Comparing methods with experiment: bulk modulus

fluorite-type ScH2 (Fm-3m): calculated: LDA 109.1 GPa; PET-OMAD-S (machine-learned potential) 95.62 GPa; PBE 96 GPa; PBEsol 103 GPa; r2SCAN 101 GPa | measured: 114 GPa
rock-salt ScSb: calculated: r2SCAN 70.65 GPa; PBE 66.08 GPa; HSE06 72.15 GPa; LDA 78.06 GPa; RPBE 61.32 GPa | measured: 58 GPa (powder, synchrotron X-ray diffraction under pressure)
alpha-MoB2 (P6/mmm): calculated: r2SCAN+rVV10 316.9 GPa; rev-vdW-DF2 301.1 GPa; PET-OMat-S (machine-learned potential) 280.6 GPa; r2SCAN 313.8 GPa; PBEsol 320.6 GPa | measured: 317 GPa (powder, synchrotron XRD in a diamond anvil cell to 32.1 GPa)
CrB4 (Pnnm): calculated: HSE06 300 GPa; r2SCAN+rVV10 285 GPa; PBEsol 284.5 GPa; r2SCAN 282 GPa; MACE-MPA-0 (machine-learned potential) 327.6 GPa | measured: 232 GPa; 230 GPa (powder, high-pressure X-ray diffraction)
PbO2 (Pnma): calculated: r2SCAN 111 GPa; r2SCAN+rVV10 52.5 GPa | measured: 225 GPa (PbCl2 type)
CsCl-type TlBr: calculated: PBEsol 27.46 GPa; PBE 19.8 GPa; HSE06 20.5 GPa; LDA 33.6 GPa; r2SCAN 24.6 GPa | measured: 22.5 GPa; 22.46 GPa; 22.47 GPa (CsCl type, single crystal, 293 K, adiabatic, ultrasonic pulse)
Sr (Fm-3m): calculated: HSE06 11.2 GPa; r2SCAN+D3(BJ) 12.56 GPa; rVV10 13.1 GPa; r2SCAN 12.04 GPa; PBEsol 12.56 GPa | measured: 12 GPa; 11.6 GPa (300 K)
CrSBr (Pmmn): calculated: r2SCAN+rVV10 33 GPa | measured: 17.1 GPa (with a fitted pressure derivative of 12.6, at room temperature, by x-ray diffraction under pressure, on a powder); 17.15 GPa (powder)
Ti3SiC2 (P63/mmc): calculated: PBE 184 GPa; HSE06 205 GPa; AM05 199 GPa; LDA 207 GPa; PBEsol 197 GPa | measured: 206 GPa (diamond-anvil cell XRD); 185.6 GPa; 187 GPa (polycrystal)
PrAlGe (I41md): calculated: r2SCAN 81 GPa | measured: 81.4 GPa (synchrotron powder XRD in a diamond anvil cell)
sillimanite (Al2SiO5): calculated: r2SCAN 174 GPa; r2SCAN+rVV10 176 GPa | measured: 171 GPa (sillimanite, with K' = 4); 164 GPa (sillimanite, with K' = 5.0); 169 GPa (sillimanite)
AgCuO2 (C2/m): calculated: r2SCAN 64 GPa; r2SCAN+U+rVV10 85 GPa; r2SCAN+U 68 GPa; r2SCAN+rVV10 82 GPa | measured: 118.2 GPa (high-pressure X-ray powder diffraction to 36 GPa)
chalcopyrite CuAlSe2: calculated: r2SCAN 72 GPa; PET-OMAD-S (machine-learned potential) 70.24 GPa; PBE 64.09 GPa; PBEsol 73.35 GPa; HSE06 70.94 GPa | measured: 84 GPa (chalcopyrite)
cubic SrTiO3: calculated: PBEsol 185.5 GPa; r2SCAN+D3 194 GPa; LDA 201.1 GPa; PBE 169.6 GPa; HSE06 192.8 GPa | measured: 183 GPa (cubic, polycrystal, 293 K, isotropic average from single-crystal data); 172 GPa
ramsdellite TiO2: calculated: r2SCAN+rVV10 91 GPa; r2SCAN+U 90 GPa; HSE06 106 GPa; r2SCAN 89 GPa | measured: 309 GPa (quasi-hydrostatic compression in a laser-heated diamond anvil cell)
fcc Pd: calculated: TPSS 191.8 GPa; LDA 228 GPa; PBEsol 205.2 GPa; r2SCAN 185.7 GPa; PBE 168.9 GPa | measured: 180.8 GPa (fcc)